| Crystal | Symmetry | Method | αV/3 (300 K) [ppm/°C] | Macroscopic Grüneisen parameter at 300 K | Isobaric heat capacity at 300 K [J/(mol K)] | Entropy at 298.15 K [J/(mol K)] | experimental value |
|---|---|---|---|---|---|---|---|
| gallium nitride (GaN) | P4_2/mnm, no. 136 | r²SCAN | 3.428 | 0.763 | 35.40 | 32.76 | GaN (P63mc): linear thermal expansion coefficient 5.6 10⁻⁶/K, heat capacity 35.2 J/(mol K), standard entropy 36.5 J/(mol K) (powder, 298 K, heat-capacity calorimetry) |